Simulation summary

## SrNiC2 [Amm2]
r2SCAN results
quadrupole coupling size (Ni): 47.0 MHz
highest NQR line (Ni): 23.5 MHz
field gradient Vzz (C): -4.37 ×10²¹ V/m²
field gradient's asymmetry (C): 0.67

## NaMg5Ni2O8 [C2/m]
r2SCAN+U results
remark: the magnetic order is undecided
largest atomic moment: 1.69 μB
magnetisation: 0.23 T
lead of parallel spins over the best other order: 1 meV per magnetic atom

## Ta3Pd [Cmmm]
HSEsol results
lowest optical phonon at the zone centre (negative if imaginary): 58.55 cm⁻¹

## AuGa5Te8 [P-42m], Bi_Te (next to 1 Au and 2 Ga), Bi doping level: 12.5%
PBEsol results
calculated gap between filled and empty levels: 0.000 eV

## Na2Ru2O7 [C2/m]
r2SCAN results
distance to the next valence band of its spin: 0.00 eV

## Sr2CuFeO3S [P4/nmm]
r2SCAN results
electrons per atom (filled shells, S 3p): 5.2
band centre from the valence band top (filled shells, S 3p): -3.84 eV

## C4H2O4Pb [P21/c]
r2SCAN+rVV10 results
mean electron effective mass: 3.00 m_e

## lithium gallate (110) [I-42d], film thickness 9.5 Å
WC results
surface electron affinity: 3.52 eV

## TaNbVMo [F-43m]
r2SCAN results
sizes of spin moments (with spin-orbit coupling, V): 1.46 μB

## In2AlCrS6 [C2/c]
r2SCAN and PBEsol+U results
static dielectric constant: 16.9

## Ni0.75Co0.25TiO3 [R-3], random solid solution
r2SCAN+U results
volume: 10.2 Å³/atom

## LiPrSn [P63mc]
r2SCAN results
rms displacement along one axis at 298 K (Li): 0.157 Å
rms displacement along one axis at 298 K (Pr): 0.096 Å
rms displacement along one axis at 298 K (Sn): 0.093 Å

## wurtzite gallium phosphide [P63mc], Mg_Ga
r2SCAN with HSE06 band edges results
transition level above valence band (0/-1): 0.06 eV
transition level below conduction band (0/-1): 2.11 eV
experiment: GaP (F-43m): defect level above the valence band 60 meV (for Mg, acceptor, Ga site, low temperature); GaP (zincblende, F-43m): defect level above the valence band 0.0599 eV (for Mg, shallow acceptor, Ga site)

## La6GeAs5 [C2/m]
r2SCAN+rVV10 results
shear modulus: 35.0 GPa
Young's modulus: 89.8 GPa
Poisson ratio: 0.28
density: 6.00 g/cm³
hydrostatic bulk modulus: 68.9 GPa
universal anisotropy index: 1.1

## Na2Cu2Te3 [C2/m]
r2SCAN+rVV10 results
states at the Fermi level per eV per atom of its element (Cu 3d): 0.29
states at the Fermi level per eV per atom of its element (Te 5s): 0.008
states at the Fermi level per eV per atom of its element (Te 5p): 0.62

## SrPbGe2O6 [Fm-3m], -1.5% uniaxial strain parallel to [111]
LDA results
calculated band gap: 0.00 eV

## praseodymium hexaboride [Pm-3m]
r2SCAN results
interband ε2 (3 eV): 5.2
interband ε2 (5 eV): 9.1

## Ge3Nb14N12 [P-6m2]
PBEsol results
shear modulus: 143 GPa
Young's modulus: 367 GPa

## a-GeTeSe (atomic ratio Ge:Te:Se = 40:36:24)
r2SCAN+rVV10 results
remark: a learned potential made the glass
electronic dielectric constant: 14.9
static dielectric constant: 28.3

## SrTiO3–NaTa0.25Sb0.75O3 heterointerface, pseudomorphic on NaTa0.25Sb0.75O3(001)
a dielectric-dependent hybrid + spin-orbit coupling results
remark: this method failed a lab check: barrier for electrons
electron barrier from the first layer into the second: 0.034 eV

## cubic Sc2O3 [Ia-3], Zr on Sc's site next to Zr on Sc's site
r2SCAN results
lowest energy found relative to the nearest pair (charge +2, 4.92 Å apart): -0.10 eV
lowest energy found relative to the nearest pair (charge +2, 4.97 Å apart): -0.11 eV

## Te2SO7 [Pmn21]
r2SCAN+rVV10 results
volume: 13.7 Å³/atom
experiment: volume 14.33 Å³/atom (diffraction)

## iron arsenic sulfide [Pmn21]
r2SCAN results
field gradient Vzz (S): 7.26 ×10²¹ V/m²
field gradient's asymmetry (S): 0.11
quadrupole coupling size (S): 12.2 MHz
highest NQR line (S): 6.10 MHz

## Na2SiO3 [Cmc21]
r2SCAN shifted to the HSE06 gap results
refractive index at long wavelengths: 1.51
electronic permittivity: 2.29
refractive index at 589 nm: 1.53
birefringence at long wavelengths: 0.013
birefringence at 589 nm: 0.014
Abbe number: 64
experiment: refractive index 1.52 (orthorhombic, single listed value)

## KMoO(P2O7) [P21/c]
r2SCAN+U results
calculated band gap: 2.66 eV

## CdAl2B28 [P1]
r2SCAN shifted to the HSE06 gap results
calculated onset above band gap: 0.48 eV
onset of direct absorption at 10 per μm: 2.95 eV
direct absorption at 589 nm: 3.1 per μm
efficiency of an ideal solar cell 0.5 μm thick by direct absorption: 20.8 %

## GdCuGe (10-12) [P63/mmc]
RPBE results
adsorption energy of H by RPBE: -0.80 eV
adsorption energy of S by RPBE: -2.56 eV
adsorption energy of H less that of S by RPBE: 1.76 eV

## Mg14NbGa [Amm2]
r2SCAN results
quadrupole coupling size (Ga): 31.0 MHz
highest NQR line (Ga): 15.5 MHz

## NiCu3 [R-3m]
r2SCAN results
bulk modulus: 179 GPa

## MnPd6Sn [P4/mmm]
r2SCAN results
states at the Fermi level: 0.63 per eV per atom

## RbCaSb [P4/nmm]
r2SCAN+rVV10 results
rms displacement along one axis at 0 K (Rb): 0.061 Å
rms displacement along one axis at 0 K (Ca): 0.055 Å
rms displacement along one axis at 0 K (Sb): 0.044 Å

## Zn2AsAt [I-42d]
r2SCAN shifted to the HSE06 gap + spin-orbit coupling results
refractive index at long wavelengths: 2.84
electronic permittivity: 8.07
refractive index at 589 nm: 3.17
birefringence at long wavelengths: 0.044
birefringence at 589 nm: 0.019
onset of direct absorption at 1 per μm: 1.30 eV